DFT results

## YbSnBr4 (P2/m)
r2SCAN+rVV10 results
volume per atom: 32.6 Å³/atom

## BiScIrO6 (P212121)
r2SCAN+rVV10 results
volume per atom: 12.3 Å³/atom

## Ba3FeMn2O9 (P3m1)
MACE-MPA-0 (machine-learned potential) results
remark: doubtful
volume per atom: 13.0 Å³/atom

## MgNdPt (P-62m)
r²SCAN results
volume per atom: 22.6 Å³/atom
experiment: volume 22.20 Å³/atom (diffraction)

## FrLaHgTe3 (Cmcm)
r2SCAN+rVV10 results
volume per atom: 39.8 Å³/atom

## Br8K2RbSb (P-1)
r2SCAN+rVV10 results
volume per atom: 34.5 Å³/atom

## Co5Ga8 (I41/a)
r²SCAN results
volume per atom: 13.4 Å³/atom

## Hf3Zr (Pm-3m)
LDA results
volume per atom: 20.9 Å³/atom

## L12 Ni3Si
AM05 results
volume per atom: 10.4 Å³/atom

## Au3GeSr2 (R-3m), (0001) biaxial strain, ε = -0.75%
HSE06 results
volume per atom: 22.9 Å³/atom

## C2NbV (R-3m)
r²SCAN results
volume per atom: 10.1 Å³/atom

## Ti4V9 (R-3m)
r²SCAN results
volume per atom: 14.8 Å³/atom

## AsCa2ClMg2S2 (Imm2)
PBEsol results
volume per atom: 21.3 Å³/atom

## Cs2LiAgSe2 (Ibam)
r2SCAN+rVV10 results
volume per atom: 29.0 Å³/atom

## Y6MgZn2 (Immm)
r²SCAN results
volume per atom: 27.9 Å³/atom

## YZnGa (P63/mmc)
r²SCAN results
volume per atom: 20.1 Å³/atom

## MgS6Zn5 (P3m1)
LDA results
volume per atom: 19.1 Å³/atom

## Pd4NiAgSn2 (Pmmm)
SevenNet-0 (machine-learned potential) results
volume per atom: 16.4 Å³/atom

## CrMn5 (Cmmm)
r²SCAN results
volume per atom: 14.7 Å³/atom

## W(S1−xSex)2 (x = 0.375) (P63/mmc), disordered solid solution
r2SCAN+rVV10 results
volume per atom: 19.1 Å³/atom

## AgHg3 (Pmm2)
HSE06 results
volume per atom: 22.1 Å³/atom

## BiSSc2 (R-3m)
r2SCAN+rVV10 results
volume per atom: 21.7 Å³/atom

## Ga2NiRuSc2 (Pmma), SL with (m, n) = (1, 1)
SevenNet-l3i5 (machine-learned potential) results
volume per atom: 16.3 Å³/atom

## Al17La2 (R-3m)
r²SCAN results
volume per atom: 18.4 Å³/atom

## NiPd2Si (Cmcm)
r²SCAN results
volume per atom: 13.1 Å³/atom

## O7Ti2W (P21)
r2SCAN+rVV10 results
volume per atom: 10.9 Å³/atom

## Al2GaSb3 (C222)
PET-OMAD-S (machine-learned potential) results
volume per atom: 28.9 Å³/atom

## GdIn2Rh (Cmcm)
r²SCAN results
volume per atom: 21.9 Å³/atom

## LaO4P (P21/c)
r²SCAN results
volume per atom: 12.9 Å³/atom
experiment: volume 12.74 Å³/atom (diffraction)

## CaCu2Ni3 (P6/mmm)
revTPSS results
volume per atom: 13.5 Å³/atom

## GaS2 (P-4m2)
r2SCAN+rVV10 results
volume per atom: 24.7 Å³/atom

## TaCoGe (F-43m)
MACE-MPA-0 (machine-learned potential) results
volume per atom: 15.6 Å³/atom